{"compound": "Pd2Si", "space_group": "#225", "system": "Cu_Pd defect, 1 of 16 replaced", "method": "r²SCAN", "remark": "doubtful: the average over energy may be far from the value at the Fermi level itself, and can even change the other way", "DOS within ~0.4 eV of EF [states/eV per atom]": 0.450}
{"compound": "3C-GaP", "method": "PBEsol", "C44 [GPa]": 67.96, "VRH Poisson's ratio": 0.241, "calculated Vickers hardness (empirical relation) [GPa]": 8.084, "longitudinal sound velocity vl (polycrystalline) [km/s]": 6.136, "isotropic aggregate VS [km/s]": 3.585, "Debye characteristic temperature from elastic data [K]": 435.6, "lab value": "C44 = 70.3 GPa (298 K), Poisson's ratio = 0.244 (isotropic average of measured elastic constants), Knoop hardness = 964 kgf/mm² (zincblende), longitudinal speed of sound = 6.3 km/s, transverse speed of sound = 3.75 km/s, Debye temperature = 446 K (sphalerite)"}
{"compound": "4H-Ag", "space_group": "#194", "system": "at 5 GPa", "method": "PBE+rVV10L", "cell volume per atom [Å^3/atom]": 17, "lab value": "Ag (P63/mmc) at ambient pressure: volume = 18.04 Å³/atom (diffraction)"}
{"compound": "ScInN2", "space_group": "#160", "method": "PBEsol", "cell volume per atom [Å^3/atom]": 15}
{"compound": "AlGaSc2N4", "space_group": "#160", "method": "PET-MAD-S 1.6 (machine-learned potential)", "min. optical phonon freq. at Γ (imag. as negative) [cm^-1]": 115.6}
{"compound": "LiB", "space_group": "#194", "method": "r2SCAN+rVV10", "formation energy from the elements [eV/atom]": -0.2}
{"compound": "Sb2STe2", "space_group": "R3m", "system": "sheet, 1 layer", "method": "MACE-MPA-0+D3(BJ) (machine-learned potential)", "energy of cleavage [J m⁻²]": 0.5}
{"compound": "CaZn2N2", "space_group": "P-3m1", "method": "r2SCAN, on the structure from HSE06", "high-frequency dielectric constant calculated with r2SCAN": 7.01}
{"compound": "ZnNa2Ge", "space_group": "#216", "method": "PBEsol", "DOS within ~0.2 eV of EF [states/eV per atom]": 0.075, "isotropic shear modulus μ (Hill approximation) [GPa]": 5.28, "aggregate Young's modulus Y (VRH) [GPa]": 15.09, "C11 [GPa]": 58.72, "C12 [GPa]": 23.59, "C44 [GPa]": 1.63}
{"compound": "PtRu3", "space_group": "Pmmm", "method": "PBEsol", "DOS within ~0.2 eV of EF [states/eV per atom]": 1.017, "mean Fermi velocity ⟨vF⟩ [10⁵ m/s]": 4.800, "direction-averaged ωp [eV]": 8.095, "directionally averaged resistivity–mean free path product [10⁻¹⁶ Ω m²]": 4.564}
{"compound": "WCu2S2Se2", "system": "2D sheet, +0.8% in-plane biaxial strain", "method": "LDA", "remark": "doubtful", "E_vac − E_CBM [eV]": 4.5}
{"compound": "GaSiS", "space_group": "P-3m1", "method": "r2SCAN+rVV10", "cell volume per atom [Å^3/atom]": 21}